Computed values

Crystal & Space group & System & Theory & Remark & Result & observed \\
\hline
layered perovskite Sr$_2$Nb$_2$O$_7$ & #36 & - & PBE+D3 & - & cell parameter a 3.964 Å; b lattice parameter 26.796 Å; unit cell dimension c 5.742 Å & a = 3.933, b = 26.726, c = 5.683 Å (on the paper's own axes) \\
Rb$_2$CrSe$_2$ & #72 & - & r²SCAN+rVV10 & - & formation energy from the elements -1.07 eV atom⁻¹ & - \\
CHN & #107 & - & r²SCAN+D3(BJ) & - & unit cell dimension c 4.275 Å; calculated density 1.165 g cm⁻³; average nearest-neighbour interatomic distance 1.104 Å & - \\
MnZr4(PO4)6 & R-3 & - & r²SCAN+U & - & calculated electronic band gap 4.60 eV & - \\
BaPd$_2$SnSb & #129 & (100) slab, thickness t = 7.0 Å & r²SCAN+SOC & - & work function Φ 3.53 eV & - \\
ScPdNS & #123 & using the ScNiNS cell parameters & GGA-PBEsol & - & reflectivity at 589 nm 53.37 %; refractive index at 589 nm 1.468; extinction coefficient at 589 nm 2.550; refractive index at 193 nm 2.183; extinction coefficient at 193 nm 1.457 & - \\
AgAs2O6 & C2/c & - & r²SCAN shifted to the HSE06 gap & - & calculated absorption onset energy minus bandgap 0.09 eV; direct absorption onset at α = 10 μm⁻¹ 2.11 eV; optical absorption coefficient for vertical transitions at a wavelength of 589 nm 9.9 per μm; maximum theoretical PV efficiency for a 0.5-micrometer-thick absorber (direct absorption only) 21.9 % & - \\
2H-MoS$_2$ & #194 & nearest-neighbor N$_{\mathrm{S}}$–V$_{\mathrm{Mo}}$ pair & HSE06 hybrid DFT & N_S–v_Mo can rearrange into a lower defect & binding energy (N$_{\mathrm{S}}$[0] + V$_{\mathrm{Mo}}$[0] → (N$_{\mathrm{S}}$-V$_{\mathrm{Mo}}$)[0], energy cost of separating the pair) 0.63 eV & - \\